When chalcopyrite MgN₂Si ((001) plane strained biaxially by +3%, remaining dimensions unchanged) is calculated with GLLB-SC, the calculated band gap is 6.3 eV. In experiments on unstrained MgN2Si (wurtzite-type superstructure, orthorhombic, Pna21), the band gap is 5.6 eV (powder, X-ray absorption and emission spectroscopy). We ran PBEsol on AgBaLaS₃(010) surface (No. 11) (6.4 Å thick layer) and found that its calculated band gap is 1.4 eV. When SSc₂Se₂ (No. 71) (under 3 GPa pressure) is calculated with SCAN, the calculated band gap is 0.6 eV. When Al₃As₅Ga₂ (No. 5) is calculated with LDA, the calculated band gap is 1.2 eV. We ran HSE06 on AlAmO₆Te (No. 163) and found that its calculated band gap is 3.3 eV. When MoN₄Ti₃ (No. 187) (using the W₃MoN₄ cell parameters) is calculated with SOGGA11, the calculated band gap is 0.0 eV. We ran r²SCAN+U+rVV10 on BiO₂ (No. 15) and found that its calculated band gap is 1.6 eV. As measured, it has an optical gap of 2.0 eV (monoclinic, powder, UV-Vis diffuse reflectance). We ran HSE06 on AlOSc₂ (No. 194) and found that its calculated band gap is 0.0 eV.